Calculated properties

Task: estimate the r2SCAN+U result for monoclinic CdFeF<sub>5</sub> (No. 15).
Answer: E<sub>hull</sub> 33 meV/atom and ρ 4.41 g/cc

Task: estimate the r2SCAN meta-GGA result for orthorhombic AgAlSi<sub>2</sub>P<sub>4</sub> (No. 31) (carriers: holes, per-atom: 0.1).
Answer: r2SCAN-calculated critical temperature for superconductivity at a hole doping level of 0.1 per atom 0.0 K, r2SCAN superconducting transition temperature from anisotropic theory with 0.1 holes per atom 0.0 K, EPC constant λ at a p-type doping level of 0.1 holes/atom (r2SCAN) 0.28 and r2SCAN logarithmically averaged phonon energy ħω_log at a doping of 0.1 holes per atom 13.5 meV

Task: estimate the DFT (PBEsol) result for RbGeCl3 (Cmcm).
Answer: theoretical E<sub>g</sub> 2.22 eV
When RbGeCl3 (P21/m) is measured, the optical gap is 3.9 eV (powder, UV-visible absorption edge).

Q: What does r2SCAN+rVV10 give for cubic Rb<sub>2</sub>SiBr<sub>6</sub> (No. 225)?
A: The E<sub>hull</sub> is 26 meV/atom, the atomization energy per atom is 3.06 eV/atom and the ρ is 4.13 g/cc.